Computed values

compound	space group	system	theory	remark	result	observed
Ca$_2$TeO$_5$	C2/c, #15	-	DFT (r2SCAN)	-	vibrational free energy at 50 K 67 meV/atom; vibrational free energy at 100 K 66 meV/atom; vibrational free energy at 200 K 58 meV/atom; vibrational free energy at 298 K 42 meV/atom; vibrational free energy at 600 K -41 meV/atom; vibrational free energy at 1000 K -208 meV/atom	-
ordered Mg$_{0.5}$Cd$_{0.5}$Sb	P2$_1$/c, #14	temperature: 600, bands: hse06, carriers: electrons, doping: 19	strained cells' stresses (r2SCAN+rVV10)	-	longitudinal modulus used as AMSET input 73 GPa	-
VNi$_{15}$Sb$_4$	P4/mmm, #123	-	DFT (r2SCAN)	-	shortest Ni–Ni distance 2.46 Å; minimum vanadium–nickel bond distance d$_{min}$ 2.46 Å; minimum nickel–antimony bond distance d$_{min}$ 2.59 Å	-
amorphous hafnium strontium aluminum barium oxide (Sr/(Hf+Sr+Al+Ba) = 0.22, Al/(Hf+Sr+Al+Ba) = 0.2, Ba/(Hf+Sr+Al+Ba) = 0.1)	-	-	r2SCAN+rVV10	a learned potential made the glass; this method failed its lab check; its conductivities tend to be low	κ$_{AF}$ at 100 K 0.341 W/m-K; κ$_{AF}$ at 150 K 0.451 W/m-K; κ$_{AF}$ at 200 K 0.533 W/m-K; κ$_{AF}$ at 250 K 0.592 W/m-K; κ$_{AF}$ at 400 K 0.687 W/m-K; κ$_{AF}$ at 500 K 0.717 W/m-K	-
FrNbCl$_6$	C2/c, #15	-	r2SCAN+rVV10	-	⟨q$_{Bader}$⟩(Fr) 0.91 e; ⟨q$_{Bader}$⟩(Nb) 2.47 e; ⟨q$_{Bader}$⟩(Cl) -0.56 e	-
YAgW$_2$O$_8$	C2/m, #12	neutral vacant W site (4-fold site), 24-atom cell, from the pure elements	DFT (r2SCAN)	-	E$_{form}$ 16.69 eV	-
Al$_2$Cu	P$\bar{3}$m1, #164	-	DFT (r2SCAN)	-	volume per atom 14.3 Å³/atom	Al2Cu (I4/mcm): volume 14.96 Å³/atom (diffraction)
Nb$_4$CoSi	P4/mcc, #124	(201) surface, no spin	DFT-PBEsol	-	γ$_{surf}$ 2.82 J m⁻²	-
Nb$_3$Ni	Pm$\bar{3}$n, #223	-	r2SCAN+rVV10	-	volume per atom 16.2 Å³/atom	-
ordered Cd$_{0.8}$Zn$_{0.2}$S$_{0.8}$Se$_{0.2}$	R3m, #160	-	LAK	doubtful: it includes the strain energy of another functional's geometry	heat of formation -0.93 eV per atom	-
FeCo$_7$Rh$_2$	P$\bar{1}$, #2	-	DFT (r2SCAN)	-	average Bader volume of Fe 10.7 Å³; average Bader volume of Co 11.0 Å³; average Bader volume of Rh 15.1 Å³	-
tetragonal LaCuOSe(100)/tetragonal BaTe$_3$(100)	-	-	r2SCAN+rVV10	-	ideal work of separation 0.51 J m⁻²; shortest interatomic distance across the interface 2.66 Å; interfacial dipole -0.78 eV	-
Gd$_2$CuS$_2$Te$_2$O$_{14}$	P$\bar{1}$, #2	neutral vacant O site (site 7 of 7), 42-atom cell	DFT-PBEsol	-	average outward movement of the atoms coordinating the defect site -0.249 Å; max. displacement of host atoms 0.316 Å	-
Sc$_4$IrCu$_2$Ga	R$\bar{3}$m, #166	-	DFT (r2SCAN)	-	average interband ε₂ between 800 and 2500 nm 31	-
Rb2ZnTe2	P42/mcm	-	r2SCAN+rVV10	-	mean surface energy of the equilibrium morphology 0.19 J m⁻²; flatness of the equilibrium crystal shape 1; elongation of the Wulff shape 2.2; ΔE$_f$ (5 nm particle) -0.938 eV per atom	-
MgNiIn$_5$	P4/mmm, #123	neutral vacant In site (11-fold site), 28-atom cell	hybrid DFT (HSE06)	-	electronic DOS in a window of about ±0.4 eV centered on the Fermi energy 0.369 states/eV per atom	-
rhombohedral Al$_4$C$_3$(0001)/hexagonal InGaO$_3$(0001) interface	-	-	r2SCAN+rVV10 with HSE06 band edges	-	VBM of the film relative to the substrate 3.97 eV; CBM of the film relative to the substrate 2.82 eV	-
cubic CsPbBr$_3$(100)/hexagonal InN(11$\bar{2}$0) interface	-	-	r2SCAN+rVV10 with HSE06 band edges	-	VBM of the film relative to the substrate 0.866 eV	-
SrPdAuAsSb	P4/nmm, #129	-	MACE-MPA-0 (machine-learned potential)	without LO-TO splitting	highest-frequency Γ mode without LO–TO splitting 161 cm^-1	-
SnGeO3	P21/c	(100) surface, ending in O over Ge	r2SCAN+rVV10	-	change in distance of the outermost O atoms from the slab midplane on relaxation -0.01 Å	-
cubic Cu$_3$VS$_4$(100)/cubic K$_3$OI(100) interface	-	-	r2SCAN+rVV10 with HSE06 band edges	-	VBM of the film relative to the substrate -0.72 eV; CBM of the film relative to the substrate -1.08 eV	-
Ge3P4	Pnma	temperature: 300	Boltzmann equation in r2SCAN	-	isotropic average of the lattice thermal conductivity tensor at 300 K (Boltzmann transport, r2SCAN meta-GGA) 20.53 W/m-K; smallest principal value of the lattice thermal conductivity tensor at 300 K calculated with the r²SCAN functional 3.84 W/m-K; r2SCAN anisotropy ratio (max/min) of the lattice thermal conductivity κ$_L$ at 300 K 12.3; mean fractional phonon linewidth ⟨Γ/ω⟩ at T = 300 K from r²SCAN 0.3 %; relative coherence contribution to the lattice thermal conductivity at 300 K (BTE, r2SCAN) 0.30 %	-
CsCoRhSe$_3$	P2$_1$/m, #11	-	r2SCAN+rVV10	-	maximum sphere-projected spin moment 2.16 Bohr magnetons	-
Sc$_6$Mg$_7$	R$\bar{3}$m, #166	-	DFT (r2SCAN)	-	ratio of absorption cross-section to particle volume for a small sphere suspended in water at wavelengths of 400 to 700 nm 28 μm²/μm³; ratio of absorption cross-section to particle volume for a small sphere suspended in water at wavelengths of 700 to 1350 nm 7.5 μm²/μm³	-
NbCoSi	P-62m	-	MACE-MPA-0 (machine-learned potential)	-	K$_0$ 220 GPa	-
C$_3$H$_7$MnNO$_6$	Pna2$_1$, #33	-	r2SCAN+U+rVV10	-	electron DOS mass m$_{de}$ 5.7 m_e; CB effective density of states at 300 K 3.4e+20 per cm³; energy separation to the next conduction band of the same spin 0.00 eV; hole DOS effective mass 30 m_e; N$_v$ at 300 K 4.1e+21 per cm³; energy offset ΔE to the next same-spin valence band 0.00 eV	-
PuSbO4(OH)2	P-1	-	DFT (r2SCAN)	-	plutonium site moment 2.76 Bohr magnetons	-
BaRuRhP$_2$	I$\bar{4}$m2, #119	-	DFT (r2SCAN)	-	K$_0$ 100 GPa	-
As$_2$Te$_2$S	P$\bar{1}$, #2	n-type carriers	HSE06 + spin-orbit coupling	-	Seebeck coefficient at 600 K and a carrier concentration of 1e+18 cm⁻³ -582 uV/K; Seebeck coefficient at 600 K and a carrier concentration of 1e+19 cm⁻³ -388 uV/K; Seebeck coefficient at 600 K and a carrier concentration of 1e+20 cm⁻³ -205 uV/K; Seebeck coefficient at 600 K and a carrier concentration of 1e+21 cm⁻³ -43 uV/K	-
La$_6$N$_5$F	C2/m, #12	-	DFT (r2SCAN)	-	interband ε$_2$ at 3 eV 2.9; interband ε$_2$ at 5 eV 6.7	-
RbRh(PO4)2	C2/m	-	DFT (r2SCAN)	-	energy offset ΔE to the next same-spin valence band 0.01 eV	-
CaIrO$_3$	Cmcm, #63	-	DFT (LDA)	-	heat of formation -2.06 eV per atom	-